PET-OMat-S+D3(BJ) (machine-learned potential) run on ZrS3 (P21/m), -1% uniaxial strain along [100] (remark: without LO-TO splitting) finished: highest-frequency Γ mode without LO–TO splitting = 520 1/cm [observed: unstrained ZrS3 (monoclinic ZrS3 type, P21/m): highest zone-centre phonon 527 cm⁻¹ (Raman spectroscopy)]